Computed values

We ran PBEsol on rock-salt CaO (Fm-3m) (+1.6% uniaxial strain along [111]) and found that its lattice constant a is 4.791 Å, its density is 3.389 g/cm³, its mean distance to the nearest neighbour is 2.395 Å, its shortest distance from Ca to its first shell of neighbours is 2.395 Å, its longest distance from Ca to its first shell of neighbours is 2.395 Å and its mean transverse strain is -0.349 %. When unstrained CaO (face-centred cubic, Fm-3m) is measured, a = 4.81 Å. When unstrained CaO (lime, cubic, Fm-3m) is measured, the density is 3.32 g/cm³. We ran r2SCAN on the zirconium titanium nitride ZrTiN2 (No. 166) and found that its lattice constant a is 3.132 Å, its lattice constant c is 15.28 Å, its density is 6.413 g/cm³ and its mean distance to the nearest neighbour is 2.189 Å. We ran PBE on a (111)-oriented slab of AuGa2 intermetallic (~7 Å thick) and found that its lattice constant a is 4.391 Å, its mean distance to the nearest neighbour is 2.671 Å and its height between the outermost atoms is 5.233 Å. We ran PBE on the titanium nickel oxide Ti3NiO6 (No. 146) and found that its lattice constant a is 5.053 Å and its lattice constant c is 14.17 Å. When ScInGaN3 (P3m1) is calculated with PBEsol, the lattice constant a is 3.167 Å, the lattice constant c is 7.641 Å, the density is 6.791 g/cm³ and the mean distance to the nearest neighbour is 2.206 Å. When the hafnium niobium nitride Hf4NbN5 (No. 166) is calculated with r2SCAN, the lattice constant a is 3.181 Å and the lattice constant c is 38.85 Å. We ran PBEsol on delta-Al3Ni2 (+2% uniaxial deformation along [0001]) and found that its lattice constant a is 3.989 Å, its lattice constant c is 4.957 Å, its density is 4.822 g/cm³, its mean distance to the nearest neighbour is 2.435 Å, its shortest distance from Ni to its first shell of neighbours is 2.414 Å and its longest distance from Ni to its first shell of neighbours is 2.721 Å. When unstrained Al3Ni2 (P-3m1) is measured, the density is 4.787 g/cm³ (X-ray). When unstrained Al3Ni2 (hexagonal, P-3m1) is measured, a = 4.036, c = 4.901 Å. When the indium aluminum arsenide InAl3As4 (No. 160) is calculated with PBEsol, the lattice constant a is 4.088 Å, the lattice constant c is 40.09 Å, the density is 4.255 g/cm³ and the mean distance to the nearest neighbour is 2.475 Å. We ran PBEsol on O6PbSb2 (No. 162) (at a pressure of 3 GPa) and found that its lattice constant a is 5.313 Å, its lattice constant c is 5.244 Å, its density is 7.082 g/cm³, its mean distance to the nearest neighbour is 2.059 Å, its shortest distance from Pb to its first shell of neighbours is 2.515 Å and its longest distance from Pb to its first shell of neighbours is 2.515 Å. Measurements on O6PbSb2 (P-31m) at ambient pressure find a = 5.301, c = 5.379 Å (diffraction). We ran PBEsol on phosphorus at the oxygen position (3-fold site) in lanthanum scandium ruthenium oxide LaSc2RuO6 (No. 146) (1 of 24 replaced) and found that its lattice constant a is 5.487 Å, its lattice constant c is 14.79 Å, its mean distance from the doped site to its 3 nearest neighbours is 2.462 Å and its change in volume per atom is 3.393 %. We ran PBEsol on 4H-Ag (No. 194) and found that its lattice constant a is 2.873 Å, its lattice constant c is 9.339 Å, its density is 10.73 g/cm³, its mean distance to the nearest neighbour is 2.864 Å, its shortest distance from Ag to its first shell of neighbours is 2.864 Å and its longest distance from Ag to its first shell of neighbours is 2.873 Å. As measured, it has a = 2.886, c = 10 Å (diffraction). As measured, Ag (Fm-3m) has a density of 10.5 g/cm³ (pure). When the strontium gallium tin hydride SrGaSnH (No. 156) (+1.5% uniaxial deformation along [0001]) is calculated with r2SCAN, the lattice constant a is 4.441 Å, the lattice constant c is 5.241 Å, the density is 5.140 g/cm³, the mean distance to the nearest neighbour is 2.178 Å, the shortest distance from Sr to its first shell of neighbours is 2.592 Å and the longest distance from Sr to its first shell of neighbours is 2.592 Å. In experiments on unstrained SrGaSnH (P3m1), a = 4.483, c = 5.191 Å (diffraction). When cubic NaTaO3 (Pm-3m) is calculated with LDA, the lattice constant a is 3.925 Å, the density is 6.920 g/cm³, the mean distance to the nearest neighbour is 2.125 Å and the mean distance from Ta to its 6 nearest neighbours is 1.962 Å. Experimentally, it has a = 3.88 Å (perovskite). Experimentally, NaTaO3 (perovskite type, Pnma) has a density of 7.119 g/cm³ (X-ray cell volume). We ran r2SCAN on 3R-AlCuO2 and found that its lattice constant a is 2.843 Å, its lattice constant c is 16.97 Å, its density is 5.137 g/cm³, its mean distance to the nearest neighbour is 1.875 Å and its mean distance from Al to its 6 nearest neighbours is 1.903 Å. As measured, AlCuO2 (R-3m) has a = 2.86 Å (delafossite) and a density of 5.06 g/cm³ (delafossite). When AlCV2 MAX phase (No. 194) is calculated with PBEsol, the lattice constant a is 2.879 Å, the lattice constant c is 13.03 Å, the density is 5.003 g/cm³ and the mean distance to the nearest neighbour is 2.177 Å. In experiments on it, a = 2.91, c = 13.1 Å (MAX phase, single crystal) and the density is 4.81 g/cm³ (polycrystal). When AlAsGa2Sb2 (No. 156) is calculated with r2SCAN, the lattice constant a is 4.249 Å and the lattice constant c is 10.38 Å. We ran PBE+D3(BJ) on tetradymite-type Sb2SeTe2 and found that its lattice constant a is 4.188 Å, its lattice constant c is 29.30 Å, its density is 6.465 g/cm³, its mean distance to the nearest neighbour is 2.987 Å, its shortest distance from Te to its first shell of neighbours is 2.985 Å and its longest distance from Te to its first shell of neighbours is 2.985 Å. As measured, it has a = 4.188, c = 29.937 Å (302 K, diffraction). We ran PBEsol on O1-LiS2Ti and found that its lattice constant a is 3.383 Å, its lattice constant c is 6.156 Å, its density is 3.237 g/cm³ and its mean distance to the nearest neighbour is 2.465 Å. In experiments on it, a = 3.435, c = 6.18 Å (filled CdI2 type). We ran PBE on rutile ZnF2 (P42/mnm) (+3% uniaxial strain along [001]) and found that its lattice constant a is 4.735 Å, its lattice constant c is 3.275 Å, its density is 4.677 g/cm³, its mean distance to the nearest neighbour is 2.037 Å, its shortest distance from F to its first shell of neighbours is 2.037 Å and its longest distance from F to its first shell of neighbours is 2.097 Å. In the lab, unstrained ZnF2 (P42/mnm) shows a = 4.704, c = 3.134 Å (293 K, diffraction) and a density of 5 g/cm³ (298 K). When GeMgN2 (No. 166) is calculated with PBEsol, the lattice constant a is 2.965 Å, the lattice constant c is 14.92 Å, the density is 5.478 g/cm³, the mean distance to the nearest neighbour is 2.079 Å, the shortest distance from N to its first shell of neighbours is 2.040 Å and the longest distance from N to its first shell of neighbours is 2.197 Å. When GeMgN2 (Pna21) is measured, the density is 4.41 g/cm³ (X-ray density, X-ray powder diffraction). We ran PBEsol on a (100)-oriented slab of cobalt nickel silicide CoNiSi4 (≈8-Å-thick layer, film plane {110} in the underlying cubic frame) and found that its lattice constant a is 3.762 Å, its lattice constant b is 10.74 Å, its mean distance to the nearest neighbour is 2.294 Å and its height between the outermost atoms is 5.791 Å. When rock-salt BrK is calculated with PBEsol, the lattice constant a is 6.556 Å, the density is 2.805 g/cm³, the mean distance to the nearest neighbour is 3.278 Å and the mean distance from K to its 6 nearest neighbours is 3.278 Å. Measurements on it find a = 6.6 Å (NaCl type, 298 K) and a density of 2.75 g/cm³ (cubic, specific gravity). When GdFeB4 (Pbam) is calculated with PBE+U, the lattice constant a is 5.929 Å, the lattice constant b is 11.47 Å and the lattice constant c is 3.411 Å. We ran PBEsol on BaAu2 (P6/mmm) and found that its lattice constant a is 4.789 Å, its density is 10.85 g/cm³ and its mean distance to the nearest neighbour is 2.990 Å. Experimentally, BaAu2 (P6/mmm) has a = 4.804, c = 4.119 Å.